Simulation summary

Pd3Bi (Pmma, orthorhombic) by r²SCAN → volume 17.3 Å³/atom
MnCoSe2 (P-4m2, tetragonal) by rVV10 (remark: doubtful) → volume 19.7 Å³/atom
Ag3NbS2Se2 (Cmm2, orthorhombic) by vdW-DF3-opt1 → volume 27.1 Å³/atom
Nb4Pt (I4/m, tetragonal) by PBEsol → volume 17.0 Å³/atom
NpTe2 (P4/nmm, tetragonal) by r²SCAN+rVV10 → volume 30.0 Å³/atom
Mg2AgAu (Fm-3m, cubic) by r²SCAN → volume 17.6 Å³/atom
Ca2STe (R3m) by PET-OMAD-S (machine-learned potential) → volume 35.8 Å³/atom
spinel ZnGa2O4 (Fd-3m, cubic), -0.5% uniaxial strain along [111] by r²SCAN → volume 10.3 Å³/atom
C15H8Br2O3 (P-1, triclinic) by r²SCAN+rVV10 → volume 11.6 Å³/atom
SnSi7 (I-42m), -3% biaxial strain in the (001) plane by MACE-MPA-0 (machine-learned potential) → volume 21.5 Å³/atom
Ru2Pd3Sb5 (Pnma, orthorhombic) by r²SCAN+rVV10 → volume 19.5 Å³/atom
Cs5RbAu6 (Immm, orthorhombic) by r²SCAN → volume 38.3 Å³/atom
RbKAg2Te2 (P-3m1) by PBEsol → volume 32.0 Å³/atom
Ba5SrIn3 (P63/mcm) by r²SCAN → volume 42.4 Å³/atom
RbK3Cd2Sn2 (Pm, monoclinic) by r²SCAN → volume 38.9 Å³/atom
NiCu14Au (Amm2) by r²SCAN → volume 11.8 Å³/atom
NbxNi1−xB (x = 0.5) (Cmcm, orthorhombic), randomly mixed alloy by r²SCAN (remark: The cell didn't keep the structure that is given, since its atoms lie 0.28 Å (rms) from their sites, so its values are those of a distorted form) → volume 10.0 Å³/atom
K2GaAlO4 (I-4, tetragonal) by HSE06 → volume 14.9 Å³/atom
RuCu2 (P-3m1) by LAK → volume 13.1 Å³/atom
Ga4SnSb2S (Fmm2, orthorhombic) by HSE06 → volume 27.2 Å³/atom
Sc2Ni (C2/m, monoclinic) by r²SCAN → volume 19.2 Å³/atom
NbRu (P4/mmm, tetragonal) by WC → volume 15.5 Å³/atom [experiment: volume 15.88 Å³/atom (diffraction)]
NiZnSi (P4_2/mmc, tetragonal) by PBEsol → volume 13.7 Å³/atom
AgMnTe2 (R3m) by LDA (remark: not the ground state; doubtful) → volume 22.4 Å³/atom